- Mn3Si [Fm-3m, #225]: r2SCAN meta-GGA 50 K vibrational entropy 3.2 J/(mol K), 100 K vibrational entropy 19.6 J/(mol K), 200 K vibrational entropy 61.2 J/(mol K), 298 K vibrational entropy 94.4 J/(mol K), 600 K vibrational entropy 159.6 J/(mol K), 1000 K vibrational entropy 209.6 J/(mol K); vs observed: standard entropy 24.8 cal/(mol K) (DO3, 298 K)
- HfZrSbP [P63mc]: r2SCAN meta-GGA E_above_hull 0.0 meV/atom, cohesive energy (E_coh) 5.69 eV/atom, total density of states (TDOS) at EF 0.23 per eV per atom, unrenormalized Sommerfeld coefficient γ0 2.16 mJ/(mol K²), crystal density 8.38 g/cm³, SOC-corrected formation energy -1.200 eV/atom
- TiAgSn [P63/mmc]: r2SCAN meta-GGA E_above_hull 169 meV/atom, cohesive energy (E_coh) 3.68 eV/atom, total density of states (TDOS) at EF 0.45 per eV per atom, unrenormalized Sommerfeld coefficient γ0 3.21 mJ/(mol K²), crystal density 7.98 g/cm³, SOC-corrected formation energy -0.077 eV/atom
- HfCo2Pd [P4/mmm, #123]: r2SCAN meta-GGA E_above_hull 144 meV/atom, cohesive energy (E_coh) 5.29 eV/atom, total density of states (TDOS) at EF 0.51 per eV per atom, unrenormalized Sommerfeld coefficient γ0 4.80 mJ/(mol K²), crystal density 11.97 g/cm³, SOC-corrected formation energy -0.315 eV/atom
- Ta2MnFe5B2 [P4/mbm, #127]: r2SCAN meta-GGA E_above_hull 149 meV/atom, cohesive energy (E_coh) 5.69 eV/atom, total density of states (TDOS) at EF 0.60 per eV per atom, unrenormalized Sommerfeld coefficient γ0 14.2 mJ/(mol K²), crystal density 10.91 g/cm³, SOC-corrected formation energy -0.212 eV/atom
- FeNi3As2 [P-1, #2]: r2SCAN meta-GGA E_above_hull 104 meV/atom, cohesive energy (E_coh) 4.21 eV/atom, total density of states (TDOS) at EF 0.53 per eV per atom, unrenormalized Sommerfeld coefficient γ0 7.56 mJ/(mol K²), crystal density 8.43 g/cm³
- pure Pt2Al: r2SCAN meta-GGA relative volume change upon formation from the pure elements -5.70 %, enthalpy of formation from the elements -262.2 kJ/mol, formation energy relative to competing phases -6.0 kJ/mol
- AlTaO4 [I4_1/a, #88]: r2SCAN meta-GGA heat capacity at 50 K and constant volume 9.6 J/(mol K), heat capacity at 100 K and constant volume 32.4 J/(mol K), heat capacity at 200 K and constant volume 74.4 J/(mol K), heat capacity at 298 K and constant volume 101.4 J/(mol K), heat capacity at 600 K and constant volume 133.8 J/(mol K), heat capacity at 1000 K and constant volume 143.4 J/(mol K); vs observed: AlTaO4 (C2/m): heat capacity 97.08 J/(mol K) (polycrystal, 273 K, DSC)
- ZnTiN2 [P3m1, #156]: a learned potential, harmonic, on a structure that the potential relaxed and DFT didn't upper edge divided by lower edge of the lowest-frequency gap in the phonon spectrum computed with a machine-learning force field (1 without a gap) 1.09, vibrational zero-point energy calculated with a machine learning force field 68.7 meV/atom, vibrational entropy at 298 K from a machine-learning potential 76.0 J/(mol K)
- La4SnBi2Se [P2/m, #10]: r2SCAN+rVV10 E_above_hull 27 meV/atom, cohesive energy (E_coh) 4.96 eV/atom, total density of states (TDOS) at EF 0.13 per eV per atom, unrenormalized Sommerfeld coefficient γ0 2.40 mJ/(mol K²), crystal density 7.12 g/cm³, SOC-corrected formation energy -1.435 eV/atom
- GeSiS4 [I-4]: r2SCAN meta-GGA lowest optical-branch frequency at the BZ center (negative for an imaginary mode) 113.2 cm-1, Gruneisen gamma at room temperature 0.534, heat capacity Cp at room temperature 127.08 J/(mol K), standard entropy at 298.15 K 153.06 J/(mol K)
- BaZnO [Cmcm]: PET-MAD, harmonic, at constant volume, on a structure that the potential relaxed and DFT didn't harmonic heat capacity at 298 K by a learned potential 70.8 J/(mol K)
- V2TiReS8 [Pmm2, #25], Pmm2-ordered, unlike-pair fraction 57%: PBEsol+DMFT electronic specific heat coefficient 28.85 mJ/(mol K²)
- BaCaAu10 [Pmmm, #47]: r2SCAN meta-GGA E_above_hull 3 meV/atom, cohesive energy (E_coh) 3.66 eV/atom, total density of states (TDOS) at EF 0.34 per eV per atom, unrenormalized Sommerfeld coefficient γ0 9.6 mJ/(mol K²), crystal density 13.87 g/cm³, SOC-corrected formation energy -0.468 eV/atom
- Sr4Ta2O9 [P-3c1, #165]: r2SCAN, harmonic ω_upper/ω_lower of the lowest phonon gap (r2SCAN, 1 if none) 1.04, DFT-r2SCAN zero point energy 57.9 meV/atom, r²SCAN-calculated S_vib at 298 K 352 J/(mol K)
- YMg11 [I41/amd]: r2SCAN meta-GGA E_above_hull 52 meV/atom, cohesive energy (E_coh) 1.89 eV/atom, total density of states (TDOS) at EF 0.36 per eV per atom, unrenormalized Sommerfeld coefficient γ0 10.2 mJ/(mol K²), crystal density 2.07 g/cm³
- Sr2MgReN4 [P21/m]: r2SCAN meta-GGA E_above_hull 5 meV/atom, cohesive energy (E_coh) 4.91 eV/atom, total density of states (TDOS) at EF 0.14 per eV per atom, unrenormalized Sommerfeld coefficient γ0 2.72 mJ/(mol K²), crystal density 6.02 g/cm³, SOC-corrected formation energy -0.908 eV/atom
- Sc3PtAu2In3 [P-62m]: r2SCAN meta-GGA E_above_hull 0.0 meV/atom, cohesive energy (E_coh) 4.38 eV/atom, total density of states (TDOS) at EF 0.39 per eV per atom, unrenormalized Sommerfeld coefficient γ0 8.37 mJ/(mol K²), crystal density 9.83 g/cm³, SOC-corrected formation energy -0.869 eV/atom
- CaPdO3 [Cmcm, #63]: DFT (PBEsol) lowest optical-branch frequency at the BZ center (negative for an imaginary mode) 132.5 cm-1, mean linear expansion coefficient α at room temperature 8.254 10⁻⁶/K, Gruneisen gamma at room temperature 1.357, heat capacity Cp at room temperature 96.35 J/(mol K), standard entropy at 298.15 K 86.60 J/(mol K)
- In2BiTe [R-3m, #166]: r2SCAN+rVV10 E_above_hull 48 meV/atom, cohesive energy (E_coh) 2.78 eV/atom, total density of states (TDOS) at EF 0.35 per eV per atom, unrenormalized Sommerfeld coefficient γ0 3.32 mJ/(mol K²), crystal density 7.90 g/cm³, SOC-corrected formation energy -0.200 eV/atom
- Y2MnNi3Ga4 [P-4m2]: r2SCAN meta-GGA E_above_hull 64 meV/atom, cohesive energy (E_coh) 4.24 eV/atom, total density of states (TDOS) at EF 0.61 per eV per atom, unrenormalized Sommerfeld coefficient γ0 14.5 mJ/(mol K²), crystal density 6.90 g/cm³
- Sc2SnTe [R-3m, #166], temperature: 300: self-consistent phonons (a learned potential corrected by r2SCAN+rVV10, on DFT's structure as the potential relaxed it when warm) S_vib (300 K, SCPH, r2SCAN-corrected MLIP) 144.8 J/(mol K), temperature above which the structure is dynamically stable by SCPH with a machine-learning potential corrected to r2SCAN 0.0 K, degree of anharmonicity σ at room temperature from SCPH with a machine-learned potential corrected to r2SCAN, neglecting zero-point vibrations 0.20
- TaNb2N3 [R32]: PET-OMAD-S (machine-learned potential) lowest optical-branch frequency at the BZ center (negative for an imaginary mode) 227.0 cm-1, mean linear expansion coefficient α at room temperature 5.408 10⁻⁶/K, CTE perpendicular to c at room temperature 5.806 10⁻⁶/K, linear thermal expansion coefficient parallel to the c axis at room temperature 4.612 10⁻⁶/K, Gruneisen gamma at room temperature 1.661, heat capacity Cp at room temperature 114.18 J/(mol K)
- Co4Ni3Pd [P-6m2]: PBEsol+DMFT electronic specific heat coefficient 168.88 mJ/(mol K²)
- Rb2PdF6 [P63mc]: r2SCAN meta-GGA 50 K vibrational entropy 42.3 J/(mol K), 100 K vibrational entropy 106.2 J/(mol K), 200 K vibrational entropy 206.1 J/(mol K), 298 K vibrational entropy 278.1 J/(mol K), 600 K vibrational entropy 422.1 J/(mol K), 1000 K vibrational entropy 532.8 J/(mol K)
- MgNi2AsO6 [P1, #1]: r2SCAN+U heat capacity at 50 K and constant volume 11 J/(mol K), heat capacity at 100 K and constant volume 51 J/(mol K), heat capacity at 200 K and constant volume 132 J/(mol K), heat capacity at 298 K and constant volume 179 J/(mol K), heat capacity at 600 K and constant volume 228 J/(mol K), heat capacity at 1000 K and constant volume 241 J/(mol K)
- BaSrRhPb [R3m], on the lattice of BaSrRhGe: PBEsol+DMFT electronic specific heat coefficient 8.872 mJ/(mol K²)
- Ta2Mn3Al [Cmmm, #65], in the V2Mn3Al lattice: PBEsol+DMFT electronic specific heat coefficient 36.306 mJ/(mol K²)
- SrLa3V4O16 [P-4m2, #115]: r2SCAN meta-GGA E_above_hull 65 meV/atom, cohesive energy (E_coh) 6.33 eV/atom, total density of states (TDOS) at EF 0.39 per eV per atom, unrenormalized Sommerfeld coefficient γ0 22.1 mJ/(mol K²), crystal density 4.35 g/cm³
- AcNiZn2 [Cmcm, #63]: r2SCAN+DMFT at 600 K with a fixed double counting magnetic-ion contribution to the states at the poorer edge of the DMFT gap (0 if there is no gap or a wide band sets it) 0.00 %, electronic heat capacity coefficient by DMFT 4.64 mJ/(mol K²)
- Co2Sn2Si [P-3m1, #164]: PBEsol+DMFT electronic specific heat coefficient 8.600 mJ/(mol K²)
- NiPt3Te4 [Fmmm, #69]: PBEsol+DMFT electronic specific heat coefficient 3.832 mJ/(mol K²)